First-principles data

| crystal | symmetry | system | theory | remark | result | measured |
|---|---|---|---|---|---|---|
| P-3m1 Ho2O2Se(01-11) on Pnma GdGaO3(001) | - | - | r2SCAN+rVV10 with HSE06 band edges | 4f levels left out | band offset VBM(Ho₂O₂Se) − VBM(GdGaO₃) 2.21 eV; band offset CBM(Ho₂O₂Se) − CBM(GdGaO₃) -0.650 eV | - |
| Mg₂ZnO₃ | #139 | +0.8% uniaxial strain along [001] | rigid-ion Morse (force field) | - | E(ε) − E(0) 0.440 meV atom⁻¹; axial stress under uniaxial loading (tensile positive) 1.847 GPa | - |
| LaSn₂S₄ | #63 | - | r2SCAN+rVV10 | - | electric field gradient Vzz at La 12.2 ×10²¹ V/m²; η of the EFG at La 0.94; La NQCC (absolute value) 60.8 MHz; maximum lanthanum nuclear quadrupole resonance (NQR) frequency 11.8 MHz; electric field gradient Vzz at Sn -4.57 ×10²¹ V/m²; η of the EFG at Sn 0.42 | - |
| PtC4O2N2H10Cl2 | P-1 | - | r2SCAN+rVV10 | - | calculated smallest direct band-gap energy Eg,dir 3.13 eV; calculated band gap with SOC 2.83 eV | - |
| Er₃Ni₆Al₂ | #229 | - | r²SCAN | - | shear modulus μ 60.7 GPa; Young's modulus E 155 GPa; Poisson's ratio (μ) 0.27; density ρ 8.85 g/cm3; bulk modulus 115 GPa; universal elastic anisotropy (AU) 0.39 | - |
| IGZO | #160 | - | GGA-PBEsol | without LO-TO splitting | highest Γ-point phonon frequency 626 1/cm | - |
| MnGeOS | #61 | - | r²SCAN | - | Bader volume averaged over Mn sites 13.1 Å³; Bader volume averaged over Ge sites 15.4 Å³; Bader volume averaged over O sites 14.2 Å³; Bader volume averaged over S sites 25.3 Å³ | - |
| Y₆MnBr₁₀ | #2 | - | r2SCAN+rVV10 shifted to the HSE06 gap | - | real part of the refractive index at 589 nm with the electric field 31° off the a axis 1.84; n(589 nm) at 40° from c 2.07; n(589 nm) at 40° from the b axis 2.36 | - |
| RhSiTe | #14 | - | r2SCAN+SOC | The undoped crystal's own electrons and holes change the coefficient by 10 μV/K or more up to 10¹⁸ per cm³ at 600 K and up to 10¹⁹ at 900 K, and the second set's often at heavier doping and lower temperature too. Those values hang on the gap, and on giving electrons and holes the same relaxation time. r2SCAN usually makes a gap too narrow. HSE06 gives these bands a gap of 0.95 eV | intrinsic electrical conductivity divided by the relaxation time at room temperature 1.1e-05 ×10¹⁸ per Ω m s; intrinsic electrical conductivity divided by the relaxation time at 600 K 0.019 ×10¹⁸ per Ω m s; intrinsic electrical conductivity divided by the relaxation time at 900 K 0.32 ×10¹⁸ per Ω m s | - |
| η-Ti₄Zn₂N | - | - | r²SCAN | - | volume 13.8 Å3/atom | - |
| ScZrAl | #129 | - | r²SCAN | - | saturation magnetic polarisation Js 0.024 T; spin polarisation at the Fermi level 2 % | - |
| columbite magnesium niobate | - | - | r2SCAN+D3 | - | calculated smallest direct band-gap energy Eg,dir 4.12 eV | optical gap = 4.2 eV (single crystal, 15 K, optical absorption edge) |
| Suzuki-type Li6MgCl8 | Fm-3m | - | HSE | - | calculated smallest direct band-gap energy Eg,dir 7.50 eV; calculated band gap with SOC 7.46 eV | - |
| Ag₄Br₅Cl₂ | #2 | - | r2SCAN+rVV10 | - | silver 4d density of states at the Fermi energy per eV per silver atom 0.38; bromine 4p density of states at the Fermi energy per eV per bromine atom 0.50; chlorine 3p density of states at the Fermi energy per eV per chlorine atom 0.46 | - |
| NaBaP | #189 | conduction electrons | r2SCAN+SOC | - | Seebeck coefficient at room temperature and a carrier concentration of 1e+18 cm⁻³ -402 μV K⁻¹; Seebeck coefficient at room temperature and a carrier concentration of 1e+19 cm⁻³ -213 μV K⁻¹; Seebeck coefficient at room temperature and a carrier concentration of 1e+20 cm⁻³ -74 μV K⁻¹; Seebeck coefficient at room temperature and a carrier concentration of 1e+21 cm⁻³ -20 μV K⁻¹ | - |
| L12 Pt3Sn | Pm-3m | - | r²SCAN | - | L* (CIELAB colour) 83; a* value -1; b* 3; metric chroma C*ab 3 | - |
| C₁₄H₁₉N₃O₃ | #2 | - | HSE | - | calculated E_gap 4.26 eV | - |
| HfAu4Al3 | P4/mmm | - | DFT-LDA | - | heat of formation -0.45 eV/atom | - |
| Pt2GaCrO8 | Cmmm | at 600 K | r²SCAN | - | median heat-carrier MFP 32 nm; median group velocity vg of the heat carriers 3.7 km/s; median relaxation time of heat-carrying phonons 8.1 ps | - |
| KCrP₂Se₃S₄ | #5 | - | r2SCAN+rVV10 | - | magnetic moment per atom 0.00 μB/atom | - |
| NiZn₃ | #139 | - | r²SCAN | - | interband ε2 averaged over 800–2500 nm 16 | - |
| cubic cobalt diselenide | - | - | SCAN | - | density of states within about 0.4 eV of the Fermi energy 0.745 states/eV per atom | - |
| AgNiTiS₃ | #11 | - | r²SCAN | - | ρλ product along the least favorable axis 102 ×10⁻¹⁶ Ω m²; current spin polarization -31 % | - |
| Ba₅Zr₂N₆ | #15 | - | r²SCAN | - | hole effective mass at 2 degrees from the direction perpendicular to the bc plane 5.1 m_e; mh* along b 7.1 m_e; mh at 2° to [001] 20 m_e | - |
| CrSbTe₃ | #62 | - | r2SCAN+rVV10 | - | magnitude of the Cr spin magnetic moment with spin-orbit coupling 3.17 μB | - |
| Cu₁₂GeSi₃ | #123 | - | r²SCAN | - | elastic tensor component C11 217 GPa; elastic tensor component C12 130 GPa; elastic tensor component C13 128 GPa; elastic tensor component C33 215 GPa; elastic tensor component C44 77.1 GPa; elastic tensor component C66 79.3 GPa | - |
| Fe3Ni6Ir | P21/m | - | r²SCAN | - | Ir atomic magnetic moment μ(Ir) 0.64 μB | - |
| Dy₃NiGaSe₇ | #173 | - | r²SCAN | - | density ρ 6.98 g/cm3; decomposition energy (negative if stable) 26 meV atom⁻¹ | - |
| Ca₈RhAu₂ | #12 | - | r²SCAN | - | ρλ product along the least favorable axis 28.6 ×10⁻¹⁶ Ω m² | - |
| Cs2ZnPdCl6 | I4/mmm | - | r2SCAN+rVV10 shifted to the HSE06 gap | - | refractive index in the long-wavelength limit 1.95; high-frequency dielectric constant ε∞ 3.79; index of refraction at 589 nm 2.08; static electronic birefringence 0.094; 589 nm birefringence 0.069; photon energy at which the direct absorption coefficient reaches 1 μm⁻¹ 2.72 eV | - |
| FrAgPaS₃ | #63 | - | r2SCAN+rVV10 | - | E_hull 48 meV atom⁻¹; density ρ 6.42 g/cm3; DFT+SOC formation energy -1.459 eV/atom | - |
| La₄CoRu | #14 | - | r²SCAN | - | ħω_p 2.13 eV; RMS Fermi velocity 2.90 ×10⁵ m/s; electrical resistivity times electron MFP 33.5 ×10⁻¹⁶ Ω m²; smallest principal plasma frequency 1.66 eV; maximum plasma frequency 2.81 eV; ρ0λ along the best axis 20.2 ×10⁻¹⁶ Ω m² | - |